Calculated properties

Y5I (P-3m1) by DFT-r2SCAN -> largest atomic moment 0.28 μB, magnetisation 0.06 T, size of the spin polarisation at Fermi level 17 %, lead of parallel spins over the best other order -49 meV per magnetic atom
SnNb5Se8 (C2/m) by DFT-r2SCAN -> density 6.86 g/cm³, energy above competing phases 115 meV/atom, cohesive energy 4.83 eV/atom, states at Fermi level 0.37 per eV per atom
TaWTi2 (F-43m), on the lattice of TaWMo2 by DFT-PBEsol (remark: without LO-TO splitting) -> top optical phonon 229 cm-1
AlWO4F (C2/c) by DFT-r2SCAN -> density 5.19 g/cm³, energy above competing phases 33 meV/atom, cohesive energy 6.20 eV/atom
delafossite copper(I) gallium oxide, +2% biaxial strain in the (0001) plane, other dimensions held by DFT-PBEsol -> energy relative to the unstrained cell 8.036 meV/atom, mean in-plane stress, positive in tension 6.020 GPa
Na2HgO2 (I4/mmm) by DFT-HSE06 -> computed band gap 3.1 eV
Rb2NiF4 (I4/mmm) by r2SCAN+U -> density 4.43 g/cm³, energy above competing phases -14 meV/atom
AlB3N4 (P-4m2) by PBEsol on HSE06 bands with spin–orbit coupling -> electron mobility at 300 K (mean over directions) 352.7 cm²/(V s), electron mobility at 300 K (in the basal plane) 273.0 cm²/(V s), electron mobility at 300 K (along c) 512.0 cm²/(V s), electron mobility at 300 K (in the strained plane, on average) 392.5 cm²/(V s), electron mobility at 300 K (normal to the strained plane) 273.0 cm²/(V s), hole mobility at 300 K (mean over directions) 52.51 cm²/(V s)
A15-type V3Ge, +3% uniaxial strain along [111], other dimensions held by DFT-r2SCAN (remark: doubtful) -> energy relative to the unstrained cell 8.995 meV/atom
KLiNi2O4 (P21/c) by r2SCAN+U -> net moment 0.0 μB/atom
rock-salt RbCl (Fm-3m) by PET-OMAD-S (machine-learned potential) -> volume 35 Å³/atom; vs experiment: volume = 35.63 Å³/atom (diffraction)
alpha-quartz silicon(IV) oxide, +3.6% uniaxial strain along [0001] by DFT-PBEsol -> volume 13 Å³/atom; vs experiment: unstrained SiO2 (P3221): volume = 12.55 Å³/atom (diffraction)
TlLaTiO4 (P4/nmm) by DFT-r2SCAN -> density 6.89 g/cm³, energy above competing phases 86 meV/atom, cohesive energy 6.07 eV/atom
N2O6I2 (C2) by r2SCAN+D4 -> energy of formation -0.1 eV/atom
CdGeN2 (R-3m) by PET-MAD-S 1.6 (machine-learned potential) (remark: without LO-TO splitting) -> top optical phonon 640 cm-1
CuNi4O8 (R-3m), metal: Li, role: cathode by r2SCAN+U -> mean voltage with Li down to 1.5 V 2.32 V, capacity for Li down to 1.5 V 1006 mAh/g, change of volume with Li down to 1.5 V 84 %
Si2CSn (Fmm2) by DFT (LDA) -> computed band gap 0.0 eV
tetragonal lead(II) titanate (P4mm) by DFT-PBEsol (remark: doubtful) -> lattice constant c 4.259 Å; vs experiment: a = 3.902, c = 4.143 Å (tetragonal perovskite)
Cs2HfF6 (P-3m1), gap: HSE06, wavelength: 589, thickness: 500 by r2SCAN with independent particles and HSE06's gap, at long wavelengths -> long-wave refractive index by independent particles 1.51, long-wave birefringence by independent particles 0.016
BeSiSb2 (P-4m2) by DFT-r2SCAN -> density 4.75 g/cm³, energy above competing phases 42 meV/atom, cohesive energy 3.35 eV/atom
ordered W0.5Mo0.5GeSi (1 0 0) surface (Cmmm), 9.3 Å film by PET-OMAD-S (machine-learned potential) -> surface energy 1.9 J/m2
Cu4Cd3WS8 (I-4m2) by DFT-r2SCAN -> net moment 0.0 μB/atom
YAu2Sn (Fm-3m) by DFT-PBE -> net moment 0.0 μB/atom
LiMnCrF6 (R3) by DFT-r2SCAN -> largest atomic moment 4.20 μB, magnetisation 0.21 T, lead of parallel spins over the best other order -20 meV per magnetic atom; vs experiment: LiMnCrF6 (phase not stated): saturation moment per atom = 0.456 μB (4.2 K)
CsTi2Sb2H (P4/mmm) by DFT-PBEsol -> energy of formation -0.5 eV/atom
1T-palladium ditelluride, at 2 GPa by PET-OMAD-S (machine-learned potential) (remark: without LO-TO splitting) -> top optical phonon 186 cm-1
AlB2-type niobium diboride (P6/mmm) by DFT-r2SCAN -> resistivity times mean free path, ρλ (in the basal plane) 6.123 10⁻¹⁶ Ω m², resistivity times mean free path, ρλ (along c) 5.845 10⁻¹⁶ Ω m²
Li2Mn2O5 (P-1) by r2SCAN+U -> density 4.12 g/cm³
FeRu (P63/mmc) by DFT-PBE -> net moment 0.0 μB/atom
LuAgCd3Te5 (P3m1) by r2SCAN+rVV10 -> energy of formation -0.7 eV/atom
LiCu5Si2 (P4/mmm) by DFT-PBEsol -> energy of formation -0.2 eV/atom
Mo3Tc2 (R-3m) by r2SCAN+rVV10 -> energy of formation 0.1 eV/atom